Computed values

- PbSnS3 (C2/m), on the lattice of BaSnS3: r2SCAN (remark: without LO-TO splitting) top optical phonon 354 cm-1
- interface between largely disordered NiSc and a-ZrO2, with 4.5 interfacial O atoms per nm²: r2SCAN with HSE06 band edges (remark: a learned potential made the glass; doubtful) hole barrier 4.334 eV
- Cd3 Sc1 (P63/mmc): r2SCAN volume 21 Å³/atom; vs measured: volume = 21.05 Å³/atom (diffraction)
- β-NaFeO2-type LISe, 300 K: r2SCAN+rVV10 cubic forces at classical thermal displacements percent of harmonic 23, four phonon percent of heat carrying phonons scattering 17, tunnelling percent of conductivity 2
- C12H17ClO3 (P-1): r2SCAN+rVV10 mean electron mass 18.00 m_e
- Ge1 Mg2 P4 Sn1 (I-4): r2SCAN with independent particles and HSE06's gap, at 589 nm birefringence at 589 nm, if that lies below the direct gap 0.088, refractive index at 589 nm, if that lies below the direct gap 3.21
- zircon-type NbBO4: r2SCAN bulk modulus 279 GPa
- TiC on In2AsP (001): r2SCAN interface energy 0.79 J/m²